First-principles data

[revPBE0] TiSiO4 in Cmmm: theoretical smallest direct gap = 3.448 eV
[MS1] chalcopyrite CuGaSe2 in I-42d, at 1 GPa: theoretical smallest direct gap = 0.469 eV [expt.: CuGaSe2 (I-42d) at ambient pressure: band gap 1.63 eV]
[B3PW91] β-Ga₂O₃ in #12, +1.2% biaxial strain in the (100) plane: theoretical smallest direct gap = 4.364 eV [expt.: unstrained Ga2O3 (β, C2/m): smallest direct gap 4.9 eV (ARPES)]
[PBEsol] Cu₄Ge₂SSe₄Te in #8, -3% biaxial strain in the (010) plane, other dimensions held (remark: doubtful: the gap is so narrow that the bands may be crossed or inverted): theoretical smallest direct gap = 0.051 eV
[HSE06] Bi₂N₂OSTh₄ in #21, +1% biaxial strain in the (100) plane: theoretical smallest direct gap = 0.607 eV, energy relative to the unstrained cell = 2.307 meV/atom, mean in-plane stress, positive in tension = 1.649 GPa
[DD-r2SCANH] sphalerite SeZn: theoretical smallest direct gap = 2.601 eV [expt.: band gap 2.7 eV (bulk)]
[HSE06] yttrium silver telluride (YAgTe₂) in #10: theoretical smallest direct gap = 1.826 eV, hole mass (harmonic mean over directions) = 0.271 m_e
[HSE06] BaMgO2 in P4/nmm, at 8 GPa: theoretical smallest direct gap = 4.444 eV
[BEEF-vdW] AgTaCl6 in R-3, +1.5% biaxial strain in the (0001) plane, other dimensions held: theoretical smallest direct gap = 2.230 eV
[HSE06+D3] alpha-Bi₂Se₃, -0.5% uniaxial strain along [11-20]: theoretical smallest direct gap = 0.927 eV, energy relative to the unstrained cell = 0.162 meV/atom, uniaxial stress, positive in tension = -0.336 GPa [expt.: unstrained Bi2Se3 (trigonal layered, R-3m): band gap 0.2 eV (optical measurement)]
[GW (G0W0@r2SCAN)] Al7P3As2Sb2 in R3m, on the lattice of Ga7P3As2Sb2: theoretical smallest direct gap = 1.610 eV
[TASK] GeSiSn in #156, +1% biaxial strain in the (0001) plane (remark: doubtful: the gap is so narrow that the bands may be crossed or inverted): theoretical smallest direct gap = 0.121 eV
[r2SCAN+D3(BJ)] Cd3SiS2F6 in P-3m1: theoretical smallest direct gap = 3.185 eV
[HSE06] Ba₄BrCl₃Se₂ in #8: theoretical smallest direct gap = 4.229 eV
[HSE06] LiCu2SbS4 in I-42m: theoretical smallest direct gap = 1.276 eV
[HSE06] In₃NaSb₂Te₂ in #115, on the lattice of AgIn3Sb2Te2: theoretical smallest direct gap = 1.108 eV